Calculated properties

Task: estimate the SCAN result for monoclinic WO2 (space group P21/c).
Answer: lattice parameter a 5.542 angstrom, lattice constant b 4.900 angstrom, length of lattice vector c 5.653 angstrom and β 120.71 deg
As measured, WO2 (P21/c) has a = 5.557, b = 4.899 Å (single crystal, 104 K, synchrotron single-crystal X-ray diffraction, on the paper's own axes).

Task: estimate the PBEsol+DMFT at 600 K with a fixed double counting result for Ti2MoGe2 (titanium molybdenum germanide) (space group P4/mbm).
Answer: magnetic-ion contribution to the states at the poorer edge of the DMFT gap (0 if there is no gap or a wide band sets it) 0.00 %

Q: What does r²SCAN with spin–orbit coupling give for Cu2GeO3 (space group Imm2) (remark: The undoped crystal's own electrons and holes change the coefficient by 10 μV/K or more up to 10²⁰ per cm³ at 300 K, up to 10²¹ at 600 K and up to 10²¹ at 900 K, and the second set's often at heavier doping and lower temperature too. Those values, of which some even have their sign reversed, hang on the gap, and on giving electrons and holes the same relaxation time. r2SCAN can close a real gap. HSE06 gives these bands a gap of 1.30 eV)?
A: The undoped Seebeck coefficient α at 300 K (scattering rate ∝ DOS) is -77 μV K⁻¹, the undoped Seebeck coefficient α at 600 K (scattering rate ∝ DOS) is -74 μV K⁻¹ and the undoped Seebeck coefficient α at 900 K (scattering rate ∝ DOS) is -71 μV K⁻¹.

Q: What does r2SCAN give for YIr2Ga2 intermetallic (space group I4/mmm)?
A: The perceptual lightness L* is 77, the a* is -3, the CIE 1976 b* coordinate is 6 and the C* (CIELAB color) is 7.